First-principles data

patronite VS4 in No. 15 was studied in r2SCAN, where its volume equals 22.7 Å³/atom. In the lab, it shows a volume of 20.99 Å³/atom (diffraction).
Within PBEsol, rock-salt CaO in Fm-3m (remark: without LO-TO splitting) is found to have a highest zone-center phonon of 274 cm-1. In experiments on it, the highest zone-centre phonon is 311 cm⁻¹.
Within VASP (PBEsol with hybrid band edges), diamond (C) containing 10^18.25 Be atoms/cm³ after growth at 1410 °C is found to have a log10 of the solubility per cm³ of 10.27 and a supersaturation of 3.21 eV.
Be2CaP2 in No. 164 was studied in PBEsol, where its density equals 2.548 g/cm³, its mean distance to the nearest neighbour equals 2.349 Å, its lattice constant a equals 3.715 Å, its lattice constant c equals 6.547 Å and its mean distance from the Be site to its 4 nearest neighbours equals 2.230 Å. In experiments on it, a = 3.76, c = 6.641 Å (Guinier X-ray powder diffraction).
Within r²SCAN+rVV10, LuLi3F6 in No. 146 is found to have a lowest optical vibration at Γ of 142 cm⁻¹ and a highest vibration at Γ, with the longitudinal shift of 597 cm⁻¹.
Within r2SCAN, NH4I7 in No. 160 (nonmagnetic calculation) is found to have a formation energy of -0.23 eV/atom.
Within HSE06, IrTiP in No. 216 is found to have a calculated band gap of 1.83 eV.
Within PET-OMAD-S (machine-learned potential), Si_{Sn} (q = 0) in SnSi5C6 in No. 156 (supercell size: 48 atoms, reference: pure elements) is found to have a formation energy of -3.21 eV.
Within PBEsol, GeSi2 in No. 156 is found to have an elastic Debye temperature of 497.6 K.
Within r²SCAN+U, MnLiO2 in No. 62 is found to have a calculated least direct gap of 2.05 eV.
HgHCO3 in No. 12 was studied in the Bethe-Salpeter equation (on r²SCAN's bands), where its binding energy of the lowest singlet exciton by the Bethe-Salpeter equation equals 1.121 eV, its separation of the lowest singlet from the first that isn't dark equals 0.000 meV and its height of the lowest singlet exciton above the lowest triplet equals 664.6 meV.
Within r²SCAN with independent particles and HSE06's gap, where absorption reaches 1 per μm, Na3LuSnO5 in C2/m (gap: HSE06, wavelength: 589, thickness: 500) (remark: by direct transitions alone, 0.14 eV above the indirect gap) is found to have a photon energy at which absorption reaches 1 per μm of 4.61 eV.
Within r2SCAN, FeMg2EuH8 in No. 164 is found to have a bulk modulus of 59 GPa.
TcCrLiO4 in No. 44 was studied in HSE06, where its calculated least direct gap equals 3.22 eV.
SnZnCu2S4 in No. 6 was studied in r2SCAN, where its density equals 4.72 g/cm³, its energy above competing phases equals 88 meV/atom and its cohesive energy equals 3.53 eV/atom. When SnZnCu2S4 (kesterite, I-4) is measured, the density is 4.56 g/cm³.
Within G0W0@r²SCAN (with r²SCAN's spin-orbit coupling added), Ga3K in No. 119 is found to have a calculated least direct gap by G0W0 with spin-orbit coupling of 0.72 eV and a calculated excess of the least direct gap over the band gap by G0W0 with spin-orbit coupling of 0.12 eV.
Within G0W0@r²SCAN (with r²SCAN's spin-orbit coupling added), HgAs2O6 in No. 162 is found to have a calculated least direct gap by G0W0 with spin-orbit coupling of 3.85 eV and a calculated excess of the least direct gap over the band gap by G0W0 with spin-orbit coupling of 0.79 eV.
Within r²SCAN, at 0 K, by one route, K2GeCl4F2 in No. 12 is found to have a spontaneous polarisation of 0.0 μC/cm².
Within r2SCAN, CdGeAsP in No. 24 is found to have a volume of 23.8 Å³/atom.
Cs2S2O7 in No. 44 was studied in r2SCAN, where its calculated least direct gap equals 5.81 eV.
L12 TiPd3 in Pm-3m was studied in rev-vdW-DF2, where its density of states within about 0.2 eV of the Fermi level equals 0.591 states/eV per atom and its mean Fermi velocity equals 2.071 10⁵ m/s.
LaBr3Cl2O4 in No. 2 was studied in r²SCAN+rVV10, where its density equals 4.07 g/cm³, its energy above competing phases equals 265 meV/atom and its cohesive energy equals 3.14 eV/atom.
Within r2SCAN, BeMg2P2 in No. 142 is found to have a density of 2.25 g/cm³, an energy above competing phases of 123 meV/atom and a cohesive energy of 3.38 eV/atom.
defect chalcopyrite CdIn2Se4 in I-4 was studied in GW (G0W0@r²SCAN), where its calculated band gap equals 2.12 eV. Experimentally, it has a band gap of 1.3 eV (β, indirect, absorption edge).
Within r²SCAN, of the electrons alone, at long wavelengths, CaCdSe4C4N4 in No. 82 is found to have a refractive index of 1.840 and a birefringence of 0.113.
Within r²SCAN+U+rVV10, VCl2 in No. 163 is found to have a volume of 21.3 Å³/atom.
ordered Rb0.5Na0.5CuBr2 in No. 23 was studied in r2SCAN, where its volume equals 31.2 Å³/atom.
Within PBEsol, ordered Ga0.5Al0.5P in No. 115 (biaxially strained by -2% in the (001) plane) is found to have a lattice constant a of 3.780 Å, a lattice constant c of 5.550 Å, a density of 3.322 g/cm³, a mean distance to the nearest neighbour of 2.344 Å, a shortest distance from Ga to its first shell of neighbours of 2.342 Å and a longest distance from Ga to its first shell of neighbours of 2.342 Å.
NiRuGe2 in No. 123 was studied in PET-OMat-S (machine-learned potential), where its lowest optical phonon at the zone centre (negative if imaginary) equals 99.64 cm⁻¹.
Within PBEsol, ordered LiZn0.5Cd0.5As in No. 115 is found to have a shear modulus (Hill average) of 37.31 GPa, a Young's modulus (Hill average) of 91.66 GPa, a highest zone-centre vibration of the computed cell of 347.9 cm⁻¹, an energy of mixing from LiZnAs and LiCdAs in the F-43m structure of 7.463 meV/atom, a Poisson's ratio (Hill average) of 0.229 and a longitudinal speed of sound in a polycrystal of 4.563 km/s.
Within r²SCAN+U, PdMnAgF5 in No. 6 is found to have a density of 5.16 g/cm³ and an energy above competing phases of 106 meV/atom.
In5AgSe8 in No. 111 was studied in r²SCAN+rVV10, where its magnetic moment equals 0.00 μB/atom.